Laboratory data

- UCo (Ba, I213, 16 atoms per cell): unit cell volume (lab-measured) 256 Å³
- Ag2C6O5N2H4 (P21/c, 76 atoms per cell, 293 K, diffraction): unit cell volume (lab-measured) 826 Å³